DFT results

- LaTh3Fe8Ge8 [P4/mmm], double counting: fixed, bands: pbesol, kelvin: 600: PBEsol+DMFT at 600 K with a fixed double counting, paramagnetic DMFT gap in the paramagnetic phase 0.0 eV, effective mass enhancement from dynamical mean-field theory 2.99, Sommerfeld constant per formula unit calculated within DMFT 211.3 mJ/(mol K²), largest screened local moment along one axis from paramagnetic DMFT 1.54 Bohr magnetons, maximum root-mean-square z component of the instantaneous local moment in DMFT 2.24 Bohr magnetons
- NiPd5 [C2/m], double counting: fixed, bands: pbesol, kelvin: 600: PBEsol+DMFT at 600 K with a fixed double counting, paramagnetic DMFT gap in the paramagnetic phase 0.0 eV, effective mass enhancement from dynamical mean-field theory 1.48, Sommerfeld constant per formula unit calculated within DMFT 45.0 mJ/(mol K²), largest screened local moment along one axis from paramagnetic DMFT 0.73 Bohr magnetons, maximum root-mean-square z component of the instantaneous local moment in DMFT 1.07 Bohr magnetons
- La2TiN3 [Immm]: PBEsol+DMFT at 600 K with a fixed double counting, paramagnetic DMFT gap in the paramagnetic phase 0.0 eV, effective mass enhancement from dynamical mean-field theory 1.14, Sommerfeld constant per formula unit calculated within DMFT 2.2 mJ/(mol K²), maximum root-mean-square z component of the instantaneous local moment in DMFT 1.42 Bohr magnetons, largest screened local moment along one axis from paramagnetic DMFT 0.11 Bohr magnetons
- Hf2TiC3 [P-3m1]: r2SCAN+DMFT at 600 K with a fixed double counting, paramagnetic DMFT gap in the paramagnetic phase 0.0 eV, effective mass enhancement from dynamical mean-field theory 1.02, Sommerfeld constant per formula unit calculated within DMFT 1.8 mJ/(mol K²), maximum root-mean-square z component of the instantaneous local moment in DMFT 1.45 Bohr magnetons, largest screened local moment along one axis from paramagnetic DMFT 0.06 Bohr magnetons
- Er3Fe2Si3 [Cmcm], double counting: fixed, bands: r2scan, kelvin: 600: r2SCAN+DMFT at 600 K with a fixed double counting, paramagnetic (remark: 4f levels left out; 4f moments left out) DMFT gap in the paramagnetic phase 0.0 eV, effective mass enhancement from dynamical mean-field theory 1.25, Sommerfeld constant per formula unit calculated within DMFT 10.9 mJ/(mol K²), largest screened local moment along one axis from paramagnetic DMFT 0.23 Bohr magnetons, maximum root-mean-square z component of the instantaneous local moment in DMFT 1.73 Bohr magnetons
- Sc3Co3GaGe2 [P-62m], double counting: fixed, bands: pbesol, kelvin: 600: PBEsol+DMFT at 600 K with a fixed double counting, paramagnetic DMFT gap in the paramagnetic phase 0.0 eV, effective mass enhancement from dynamical mean-field theory 1.53, Sommerfeld constant per formula unit calculated within DMFT 21.7 mJ/(mol K²), largest screened local moment along one axis from paramagnetic DMFT 0.36 Bohr magnetons, maximum root-mean-square z component of the instantaneous local moment in DMFT 1.50 Bohr magnetons
- BaCo2N2 [P-3m1], double counting: fixed, bands: pbesol, kelvin: 600: PBEsol+DMFT at 600 K with a fixed double counting, paramagnetic DMFT gap in the paramagnetic phase 0.0 eV, effective mass enhancement from dynamical mean-field theory 1.83, Sommerfeld constant per formula unit calculated within DMFT 26.4 mJ/(mol K²), largest screened local moment along one axis from paramagnetic DMFT 0.67 Bohr magnetons, maximum root-mean-square z component of the instantaneous local moment in DMFT 1.74 Bohr magnetons
- Zr6MnSb2 [P-62m], double counting: fixed, kelvin: 600: PBEsol+DMFT at 600 K with a fixed double counting, paramagnetic DMFT gap in the paramagnetic phase 0.0 eV, effective mass enhancement from dynamical mean-field theory 1.30, Sommerfeld constant per formula unit calculated within DMFT 40.8 mJ/(mol K²), largest screened local moment along one axis from paramagnetic DMFT 1.10 Bohr magnetons, maximum root-mean-square z component of the instantaneous local moment in DMFT 2.30 Bohr magnetons
- YMnCoSi2 [I-4m2], double counting: fixed, kelvin: 600: r2SCAN+DMFT at 600 K with a fixed double counting, paramagnetic DMFT gap in the paramagnetic phase 0.0 eV, maximum root-mean-square z component of the instantaneous local moment in DMFT 2.61 Bohr magnetons
- KCrN2 [R32], double counting: following, bands: r2scan, kelvin: 600: r2SCAN+DMFT at 600 K, paramagnetic DMFT gap in the paramagnetic phase 0.0 eV, effective mass enhancement from dynamical mean-field theory 1.20, Sommerfeld constant per formula unit calculated within DMFT 5.0 mJ/(mol K²), largest screened local moment along one axis from paramagnetic DMFT 0.20 Bohr magnetons, maximum root-mean-square z component of the instantaneous local moment in DMFT 1.77 Bohr magnetons
- Ni2Pd11Sn3 [P4/mmm], double counting: fixed, bands: r2scan, kelvin: 600: r2SCAN+DMFT at 600 K with a fixed double counting, paramagnetic DMFT gap in the paramagnetic phase 0.0 eV, largest screened local moment along one axis from paramagnetic DMFT 0.72 Bohr magnetons, maximum root-mean-square z component of the instantaneous local moment in DMFT 1.05 Bohr magnetons
- Fe14AlGe [Cmmm]: PBEsol+DMFT at 600 K with a fixed double counting, paramagnetic DMFT gap in the paramagnetic phase 0.0 eV, maximum root-mean-square z component of the instantaneous local moment in DMFT 2.54 Bohr magnetons, largest screened local moment along one axis from paramagnetic DMFT 2.19 Bohr magnetons
- V2RuRhAs2 [P-4m2], double counting: fixed, bands: pbesol, kelvin: 600: PBEsol+DMFT at 600 K with a fixed double counting, paramagnetic DMFT gap in the paramagnetic phase 0.0 eV, effective mass enhancement from dynamical mean-field theory 1.43, Sommerfeld constant per formula unit calculated within DMFT 23.7 mJ/(mol K²), largest screened local moment along one axis from paramagnetic DMFT 0.46 Bohr magnetons, maximum root-mean-square z component of the instantaneous local moment in DMFT 1.90 Bohr magnetons
- Fe18CoGa4Te4 [P4/mmm], double counting: fixed, kelvin: 600: r2SCAN+DMFT at 600 K with a fixed double counting, paramagnetic DMFT gap in the paramagnetic phase 0.0 eV, largest screened local moment along one axis from paramagnetic DMFT 2.03 Bohr magnetons, maximum root-mean-square z component of the instantaneous local moment in DMFT 2.46 Bohr magnetons
- Ti4Mn2AlC5 [P63/mmc], double counting: fixed, bands: r2scan, kelvin: 600: r2SCAN+DMFT at 600 K with a fixed double counting, paramagnetic DMFT gap in the paramagnetic phase 0.0 eV, maximum root-mean-square z component of the instantaneous local moment in DMFT 2.22 Bohr magnetons
- Zn3MnFe8O16 [P-4m2], double counting: following, bands: pbesol, kelvin: 600: PBEsol+DMFT at 600 K with no U on the anions, paramagnetic DMFT gap in the paramagnetic phase 2.42 eV, largest screened local moment along one axis from paramagnetic DMFT 4.70 Bohr magnetons, maximum root-mean-square z component of the instantaneous local moment in DMFT 4.73 Bohr magnetons
- Y2Fe2GaGe2Si [P1], double counting: fixed, bands: r2scan, kelvin: 600: r2SCAN+DMFT at 600 K with a fixed double counting, paramagnetic DMFT gap in the paramagnetic phase 0.0 eV, largest screened local moment along one axis from paramagnetic DMFT 1.04 Bohr magnetons, maximum root-mean-square z component of the instantaneous local moment in DMFT 1.98 Bohr magnetons
- Ni3Si2 [Cmcm], double counting: fixed, bands: r2scan, kelvin: 600: r2SCAN+DMFT at 600 K with a fixed double counting, paramagnetic DMFT gap in the paramagnetic phase 0.0 eV, effective mass enhancement from dynamical mean-field theory 1.17
- cubic Laves phase YCo2 [Fd-3m]: r2SCAN+DMFT at 600 K with a fixed double counting, paramagnetic DMFT gap in the paramagnetic phase 0.0 eV [observed: band gap = 0 eV (a metal, no gap)]
- TiTaN [P3m1], double counting: fixed, bands: pbesol, kelvin: 600: PBEsol+DMFT at 600 K with a fixed double counting, paramagnetic DMFT gap in the paramagnetic phase 0.0 eV, effective mass enhancement from dynamical mean-field theory 1.09, Sommerfeld constant per formula unit calculated within DMFT 2.1 mJ/(mol K²), largest screened local moment along one axis from paramagnetic DMFT 0.00 Bohr magnetons, maximum root-mean-square z component of the instantaneous local moment in DMFT 1.525 Bohr magnetons
- LiNi4O8 [F-43m], double counting: following, bands: pbesol, kelvin: 600: PBEsol+DMFT at 600 K, paramagnetic DMFT gap in the paramagnetic phase 0.0 eV, effective mass enhancement from dynamical mean-field theory 1.39, Sommerfeld constant per formula unit calculated within DMFT 27.3 mJ/(mol K²), largest screened local moment along one axis from paramagnetic DMFT 0.26 Bohr magnetons, maximum root-mean-square z component of the instantaneous local moment in DMFT 1.23 Bohr magnetons
- TiNiSb [F-43m]: PBEsol+DMFT at 600 K with a fixed double counting, paramagnetic DMFT gap in the paramagnetic phase 0.0 eV, effective mass enhancement from dynamical mean-field theory 1.30, Sommerfeld constant per formula unit calculated within DMFT 9.1 mJ/(mol K²), maximum root-mean-square z component of the instantaneous local moment in DMFT 1.68 Bohr magnetons, largest screened local moment along one axis from paramagnetic DMFT 0.30 Bohr magnetons
- Ti2V [P-3m1]: PBEsol+DMFT at 600 K with a fixed double counting, paramagnetic DMFT gap in the paramagnetic phase 0.0 eV, effective mass enhancement from dynamical mean-field theory 1.61, Sommerfeld constant per formula unit calculated within DMFT 28.5 mJ/(mol K²), maximum root-mean-square z component of the instantaneous local moment in DMFT 2.19 Bohr magnetons, largest screened local moment along one axis from paramagnetic DMFT 1.06 Bohr magnetons
- NbFeB [P-62m]: PBEsol+DMFT at 600 K with a fixed double counting, paramagnetic DMFT gap in the paramagnetic phase 0.0 eV, effective mass enhancement from dynamical mean-field theory 1.63, Sommerfeld constant per formula unit calculated within DMFT 7.1 mJ/(mol K²), maximum root-mean-square z component of the instantaneous local moment in DMFT 1.81 Bohr magnetons, largest screened local moment along one axis from paramagnetic DMFT 0.51 Bohr magnetons
- Mn3Pt [P-4m2], double counting: fixed, kelvin: 600: PBEsol+DMFT at 600 K with a fixed double counting, paramagnetic DMFT gap in the paramagnetic phase 0.0 eV, largest screened local moment along one axis from paramagnetic DMFT 3.70 Bohr magnetons, maximum root-mean-square z component of the instantaneous local moment in DMFT 3.82 Bohr magnetons [observed: Mn3Pt (cubic L1_2, Pm-3m): band gap = 0 eV (metallic, no gap)]
- Co8Ni5 [R-3m], double counting: fixed, bands: pbesol, kelvin: 600: PBEsol+DMFT at 600 K with a fixed double counting, paramagnetic DMFT gap in the paramagnetic phase 0.0 eV, effective mass enhancement from dynamical mean-field theory 4.02, Sommerfeld constant per formula unit calculated within DMFT 684.2 mJ/(mol K²), largest screened local moment along one axis from paramagnetic DMFT 1.39 Bohr magnetons, maximum root-mean-square z component of the instantaneous local moment in DMFT 1.79 Bohr magnetons
- CoPd3Zn4 [I4/mmm], double counting: fixed, bands: r2scan, kelvin: 600: r2SCAN+DMFT at 600 K with a fixed double counting, paramagnetic DMFT gap in the paramagnetic phase 0.0 eV, largest screened local moment along one axis from paramagnetic DMFT 0.46 Bohr magnetons, maximum root-mean-square z component of the instantaneous local moment in DMFT 1.33 Bohr magnetons
- LaNi2GeH [Cmcm]: r2SCAN+DMFT at 600 K with a fixed double counting, paramagnetic DMFT gap in the paramagnetic phase 0.0 eV, effective mass enhancement from dynamical mean-field theory 1.22, Sommerfeld constant per formula unit calculated within DMFT 5.5 mJ/(mol K²), maximum root-mean-square z component of the instantaneous local moment in DMFT 0.99 Bohr magnetons, largest screened local moment along one axis from paramagnetic DMFT 0.06 Bohr magnetons